Computed values

Formula; Space group; Case; Method; Remark; Result; expt.
Pt₉PdSc₂; P4/mmm; -; DFT (r2SCAN); -; "volume-normalized absorption cross section of a small nanosphere in water (400–700 nm) 12 μm²/μm³; volume-normalized absorption cross section of a small nanosphere in water (700–1350 nm) 4.2 μm²/μm³"; -
CuBiOTe(101) surface; P4/nmm; top layer Te, then CuO; DFT (r2SCAN); -; E_vac − EF 4.4 eV; -
InCo₂Tb₂; Cmmm; -; DFT (r2SCAN); -; "theoretical density 8.69 g/cm³; formation energy ΔEcp relative to the most competing phases 4 meV/atom; density of states at the Fermi level 0.56 per eV per atom"; -
CaSrSi; Pnma; temperature: 900, doping: 20; r²SCAN with spin-orbit coupling; -; "transport effective mass of electrons for n = 10²⁰ cm⁻³ at 900 K 0.47 m0; peak thermoelectric power factor (PF) for electrons at 900 K with a constant relaxation time of 10 fs 36.4 μW/(cm K²); peak thermoelectric power factor (PF) for electrons along the most favorable axis at 900 K with a constant relaxation time of 10 fs 45.8 μW/(cm K²); inertial (conductivity) effective mass at 900 K with 10²⁰ holes/cm³ 1.66 m0; p-type PF_max (900 K, τ = 10 fs) 32.8 μW/(cm K²); best-axis power factor S²σ at optimal hole doping at 900 K for a relaxation time of 10 fs 60.2 μW/(cm K²)"; -
Sn₂AgNi; P3̄m1; -; DFT (r2SCAN); -; product of resistivity and electron mean free path along the least favourable axis 17.4 ×10⁻¹⁶ Ω m²; -
HgCrCl3; R-3; -; r²SCAN+U+rVV10; -; "mean Bader basin volume V_Bader of Hg 39.8 Å³; mean Bader basin volume V_Bader of Cr 9.0 Å³; mean Bader basin volume V_Bader of Cl 26.3 Å³"; -
Al0.5625Ga0.4375N/AlN on AlN(0001); -; -; HSE06 + SOC; -; "conduction band offset Ec(second layer) − Ec(first layer) 0.736 eV; calculated band gap Eg of the first layer 4.539 eV; calculated band gap Eg of the second layer 5.636 eV"; -
AuPd₃La₂; Fmmm; -; DFT (r2SCAN); -; "La 5d contribution to N(EF) in states per eV per La atom 0.62; La 4f contribution to N(EF) in states per eV per La atom 0.060; Pd 4d contribution to N(EF) in states per eV per Pd atom 0.20; Au 5d contribution to N(EF) in states per eV per Au atom 0.087"; -
Al₂CuAgS₄; I4̄2m; Al_Cu; hybrid DFT (HSE06); further charges may be stable; "(2+/0) charge transition level above the VBM 1.78 eV; (2+/0) charge transition level below the CBM 0.79 eV"; -
BaLu2O4; Fd-3m; holes; r²SCAN + SOC; -; "maximum PF/τ at 300 K 22 ×10¹⁰ W/(m K² s); maximum PF/τ at 600 K 24 ×10¹⁰ W/(m K² s); maximum PF/τ at 900 K 22 ×10¹⁰ W/(m K² s)"; -
Pd₂Sr₂Ge; Fdd2; -; DFT (r2SCAN); -; "Vzz(Sr) -6.80 ×10²¹ V/m²; EFG asymmetry parameter η at the Sr site 0.74; magnitude of the Sr quadrupole coupling constant 50.2 MHz; frequency of the uppermost Sr NQR line 7.97 MHz; Vzz(Pd) -13.0 ×10²¹ V/m²; EFG asymmetry parameter η at the Pd site 0.81"; -
HfMoCr4; F-43m; -; DFT (r2SCAN); -; "CIELAB lightness L* 85; a* value -2; CIE b* 2; metric chroma C*ab 3"; -
Ti₄CP₂; Pbam; -; DFT (r2SCAN); -; "plasma frequency 2.17 eV; √⟨v_F²⟩ 1.90 ×10⁵ m/s; interconnect figure of merit ρλ 21.6 ×10⁻¹⁶ Ω m²; smallest principal plasma frequency 1.93 eV; maximum plasma energy ħω_p 2.39 eV; product of resistivity and electron mean free path along the most favourable axis 17.9 ×10⁻¹⁶ Ω m²"; -
Al₃Zr₂Sc₃; Immm; -; DFT (r2SCAN); -; "imaginary part of the interband dielectric function at 3 eV 12; imaginary part of the interband dielectric function at 5 eV 8.0"; -
ordered CdI₁.₅Br₀.₅; Pmm2; -; r²SCAN+rVV10; -; electron effective mass m* 0.28 m0; -
La₂B₄O₉; P1̄; -; DFT (r2SCAN); -; "elastic stiffness constant C11 283 GPa; elastic stiffness constant C12 78.6 GPa; elastic stiffness constant C13 91.5 GPa; elastic stiffness constant C22 223 GPa; elastic stiffness constant C23 105 GPa; elastic stiffness constant C33 261 GPa"; -
ThMg3Rh4; R-3m; -; DFT (r2SCAN); -; "shortest Mg–Rh distance 2.63 Å; shortest Th–Rh distance 2.75 Å"; -
Ru₇Ba₂O₁₈; P1̄; Mn_Ru (site 3 of 4), 1-in-7 replacement; SOGGA; doubtful; "density of states N(E) averaged over approximately EF ± 0.4 eV 0.693 states/eV per atom; spin polarization near the Fermi level -0.44 %; net spin magnetisation per cell 2.325 μ_B; max. atomic spin moment ms 2.357 μ_B"; -
Ti₅Si₂C₃; R3̄m; -; DFT (r2SCAN); -; "theoretical density 4.46 g/cm³; formation energy ΔEcp relative to the most competing phases 13 meV/atom; cohesive energy per atom 6.46 eV atom⁻¹; density of states at the Fermi level 0.28 per eV per atom"; -
Hf4Ni2Ga5; P2/m; -; DFT (r2SCAN); -; E_f -0.5 eV atom⁻¹; -
PdGe; P6₃/mmc; -; DFT (r2SCAN); -; "imaginary part of the interband dielectric function at 0.5 eV 34; imaginary part of the interband dielectric function at 0.75 eV 30; imaginary part of the interband dielectric function at 1 eV 29; imaginary part of the interband dielectric function at 1.25 eV 22; imaginary part of the interband dielectric function at 1.5 eV 15; imaginary part of the interband dielectric function at 2 eV 11"; -
alpha-CoI2; P-3m1; -; MS2; -; "lattice parameter a 4.027 Å; c 6.913 Å"; a = 3.96 Å
RuCr₃; Pm3̄n; in the unit cell of Cr₃Co; DFT (r2SCAN); -; net magnetic moment μ 0.0 Bohr magnetons per atom; -
tetragonal LaOF(001)/ML MoS₂ interface; -; -; r²SCAN+rVV10; this method missed its lab check; "total (electronic + ionic) dielectric constant of the film's bulk phase along the interface normal 10.7; bulk ε∞,zz of the film material (z along the film normal) 3.15"; -
Ga₂Co₃V₃; Pn3̄m; -; DFT (r2SCAN); -; "CIELAB lightness L* 84; a* value -1; CIE b* 5; metric chroma C*ab 5"; -
MoFe₂O₄; C2/m; -; r²SCAN+U; -; elastic stiffness constant C46 1.0 GPa; -
HgNaRbF₆; P312; -; r²SCAN shifted to the HSE06 gap; -; "direct absorption onset at α = 1 μm⁻¹ 3.46 eV; calculated absorption onset energy minus bandgap 0.88 eV; direct absorption onset at α = 10 μm⁻¹ 3.56 eV; 589 nm absorption coefficient due to k-conserving transitions 0.00 per μm; photovoltaic efficiency limit of a 0.5 μm film from direct optical transitions 1.0 %"; -
α-NdB₃O₆; -; N_O, crystallographic site 8f, atomic coordinates (0.11, 0.11, 0.71); r²SCAN with HSE06 band edges; -; "zero-phonon line energy E_ZPL for capture of an electron by the defect with charge 0 4.73 eV; lattice relaxation energy for electron capture by the 0 charge state 1.40 eV; average phonon energy ⟨ħω⟩ for electron trapping at a defect of charge 0 96 meV; emission maximum assuming radiative electron capture by a center of charge 0 3.33 eV; spectral width of the emission at T = 300 K (e⁻ capture, initial q = 0) 0.88 eV"; -
YScZrO5; P21/c; -; DFT (r2SCAN); -; V/N 13 Å³ per atom; -
K2Mo2O7; P-1; -; DFT (PBE); -; "lattice parameter a 7.097 Å; lattice parameter b 7.394 Å; c 7.732 Å; unit-cell parameter α 81.11 degrees; β angle 69.51 degrees; interaxial angle gamma 86.05 degrees"; -
CuGa4AlTe8; P-42m; -; r²SCAN+rVV10; -; "modulus of elasticity in shear 22.9 GPa; tensile modulus 57.4 GPa; Poisson's coefficient ν 0.25; theoretical density 5.54 g/cm³; K 39.0 GPa; A^U 0.76"; -
TiO₂; P2₁/c; -; PET-OMat-S+D3(BJ) (machine-learned potential); without LO-TO splitting; highest Γ-point phonon frequency 1002 cm⁻¹; TiO2 (rutile, P42/mnm): highest zone-centre phonon = 826 cm⁻¹ (Raman)